PtSbAs (space group P2$_1$/c) | r²SCAN+SOC | density of states N(E) averaged over approximately E$_F$ ± 0.4 eV 0.172 states/eV per atom
CoPd2Sb8 (space group P-1) | hybrid DFT (HSE06) | density of states N(E) averaged over approximately E$_F$ ± 0.4 eV 0.330 states/eV per atom
YSc$_6$Se$_7$S (space group P$\bar{4}$m2), middle pair | HISS | density of states N(E) averaged over approximately E$_F$ ± 0.4 eV 0.386 states/eV per atom
rutile niobium(IV) oxide | vdW-DF-cx | density of states N(E) averaged over approximately E$_F$ ± 0.4 eV 0.471 states/eV per atom
C14 TaCo2 (space group P63/mmc), -1% biaxial strain in the (0001) plane | DFT (r2SCAN) | density of states N(E) averaged over approximately E$_F$ ± 0.4 eV 1.315 states/eV per atom | energy difference ΔE with respect to the unstrained lattice 4.172 meV/atom | average in-plane stress (σ$_{xx}$ + σ$_{yy}$)/2 (tensile > 0) -5.497 GPa
Nb$_4$C$_2$SiSn (space group P$\bar{6}$m2), neutral antisite silicon on the tin sublattice, 32-atom host supercell | hybrid DFT (HSE06) | density of states N(E) averaged over approximately E$_F$ ± 0.4 eV 0.372 states/eV per atom
hexagonal Mn$_3$Ge, iridium substitutional on germanium, 1/6 substitution | hybrid DFT (HSE06) | density of states N(E) averaged over approximately E$_F$ ± 0.4 eV 0.445 states/eV per atom | spin polarization around the Fermi energy -39.40 % | total spin magnetic moment of the cell 71.45 Bohr magnetons | largest local spin magnetic moment μ$_{spin}$ 4.063 Bohr magnetons
LaRhPdGa$_2$ (space group I$\bar{4}$m2), germanium substitutional on gallium, 1/10 substitution | r²SCAN+SOC | density of states N(E) averaged over approximately E$_F$ ± 0.4 eV 0.594 states/eV per atom
Ba$_2$Sc$_2$Sb$_2$P (space group I4/mmm), neutral antisite scandium on the antimony sublattice, 35-atom host supercell | hybrid DFT (HSE06) | density of states N(E) averaged over approximately E$_F$ ± 0.4 eV 0.689 states/eV per atom
Zr5Co2Ga (space group I4/mcm), Cd substituting for Ga, 1 in 4 | DFT-PBEsol | density of states N(E) averaged over approximately E$_F$ ± 0.4 eV 1.211 states/eV per atom
CoNiAlSi$_2$ (space group Pm) | DFT-PBEsol | density of states N(E) averaged over approximately E$_F$ ± 0.4 eV 0.234 states/eV per atom | energy difference ΔE with respect to the P2/c ordered configuration 1.771 meV/atom
ε-titanium(II) oxide, strontium substitutional on titanium (6-fold site), 1/18 substitution | DFT (r2SCAN) | density of states N(E) averaged over approximately E$_F$ ± 0.4 eV 0.199 states/eV per atom
Mo$_2$TiVO$_8$ (space group Cmmm) | hybrid DFT (HSE06) (remark: not the ground state) | density of states N(E) averaged over approximately E$_F$ ± 0.4 eV 0.120 states/eV per atom | spin polarization around the Fermi energy 41.65 % | largest local spin magnetic moment μ$_{spin}$ 1.537 Bohr magnetons
SrPtSbAs (space group Amm2) | BEEF-vdW | density of states N(E) averaged over approximately E$_F$ ± 0.4 eV 0.370 states/eV per atom
La$_2$Ir$_2$Cu (space group C2/m), barium substitutional on lanthanum, 1/12 substitution | hybrid DFT (HSE06) | density of states N(E) averaged over approximately E$_F$ ± 0.4 eV 0.423 states/eV per atom
Li$_5$IrO$_4$ (space group C2/m) | MS1 | density of states N(E) averaged over approximately E$_F$ ± 0.4 eV 0.236 states/eV per atom | spin polarization around the Fermi energy -82.51 % | largest local spin magnetic moment μ$_{spin}$ 1.345 Bohr magnetons
Y$_6$ZnTe$_3$S$_2$ (space group C2/m), neutral tellurium interstitial, 36-atom host supercell | DFT (r2SCAN) (remark: doubtful: a label or description may not fit the structure that was computed) | density of states N(E) averaged over approximately E$_F$ ± 0.4 eV 0.427 states/eV per atom
Mg$_4$PdBi (space group C2/c), neutral magnesium-site vacancy (4-fold site), 24-atom host supercell | DFT (r2SCAN) | density of states N(E) averaged over approximately E$_F$ ± 0.4 eV 0.329 states/eV per atom
Y$_6$BiP$_2$Te$_3$ (space group P$\bar{1}$), neutral interstitial hydrogen atom, 36-atom host supercell | hybrid DFT (HSE06) | density of states N(E) averaged over approximately E$_F$ ± 0.4 eV 0.251 states/eV per atom
VPt$_2$ (space group I4$_1$/amd) | DFT-PBEsol | density of states N(E) averaged over approximately E$_F$ ± 0.4 eV 1.015 states/eV per atom
Y$_2$Pd$_3$AgAl$_4$ (space group C222), platinum substitutional on palladium (4-fold site), 1/9 substitution | r²SCAN+SOC | density of states N(E) averaged over approximately E$_F$ ± 0.4 eV 0.565 states/eV per atom
Sc6CuAuAl4 (space group I4/mmm) | hybrid DFT (HSE06) | density of states N(E) averaged over approximately E$_F$ ± 0.4 eV 0.425 states/eV per atom | Hill-averaged shear modulus G$_H$ 49.60 GPa | VRH-averaged elastic modulus E 125.0 GPa | elastic stiffness constant C$_{11}$ 177.7 GPa | elastic stiffness constant C$_{12}$ 18.54 GPa | elastic stiffness constant C$_{13}$ 69.46 GPa
Hf$_4$AlC$_3$ (space group P6$_3$/mmc) | hybrid DFT (HSE06) | density of states N(E) averaged over approximately E$_F$ ± 0.4 eV 0.168 states/eV per atom | Hill-averaged shear modulus G$_H$ 148.8 GPa | VRH-averaged elastic modulus E 349.5 GPa | elastic stiffness constant C$_{11}$ 401.9 GPa | elastic stiffness constant C$_{12}$ 80.85 GPa | elastic stiffness constant C$_{13}$ 79.36 GPa
Heusler TiCo2Al (space group Fm-3m) | DFT (LDA) | density of states N(E) averaged over approximately E$_F$ ± 0.4 eV 0.607 states/eV per atom | spin polarization around the Fermi energy 34.45 % | largest local spin magnetic moment μ$_{spin}$ 0.558 Bohr magnetons [measured: ordered moment = 0.35 μB (for Co)]
ScTiNi2 (space group P4/mmm), Pt substituting for Ni, 12.5% Pt | OFR2 | density of states N(E) averaged over approximately E$_F$ ± 0.4 eV 0.903 states/eV per atom
C14 Laves phase TiCr$_2$, (10$\bar{1}$0) biaxial strain, ε = -0.75% | hybrid DFT (HSE06) | density of states N(E) averaged over approximately E$_F$ ± 0.4 eV 0.432 states/eV per atom | energy difference ΔE with respect to the unstrained lattice 1.697 meV/atom | average in-plane stress (σ$_{xx}$ + σ$_{yy}$)/2 (tensile > 0) -2.769 GPa
SrPdIn$_3$Ga (space group Cm), under uniaxial strain of -1.5% in the [010] direction, other dimensions fixed | hybrid DFT (HSE06) | density of states N(E) averaged over approximately E$_F$ ± 0.4 eV 0.328 states/eV per atom | energy difference ΔE with respect to the unstrained lattice 1.818 meV/atom | uniaxial tensile stress (negative in compression) -1.636 GPa
NiAs-type niobium(II) sulfide (space group P6$_3$/mmc), nitrogen substitutional on sulfur, 1/18 substitution | DFT (r2SCAN) | density of states N(E) averaged over approximately E$_F$ ± 0.4 eV 0.604 states/eV per atom
CsKTl2Pb2 (space group P4mm) | r²SCAN+D3(BJ) | density of states N(E) averaged over approximately E$_F$ ± 0.4 eV 0.364 states/eV per atom
Sc$_4$Au$_3$Sn (space group R$\bar{3}$m), zinc substitutional on tin, 1/4 substitution | DFT (r2SCAN) | density of states N(E) averaged over approximately E$_F$ ± 0.4 eV 0.711 states/eV per atom
La2Co2PbGe3Si2 (space group Cm) | DFT (r2SCAN) | density of states N(E) averaged over approximately E$_F$ ± 0.4 eV 0.362 states/eV per atom | energy difference ΔE with respect to the C2 ordered configuration -1.075 meV/atom
D022 tantalum trialuminide, lithium substitutional on tantalum, 1/9 substitution | DFT-PBEsol | density of states N(E) averaged over approximately E$_F$ ± 0.4 eV 0.218 states/eV per atom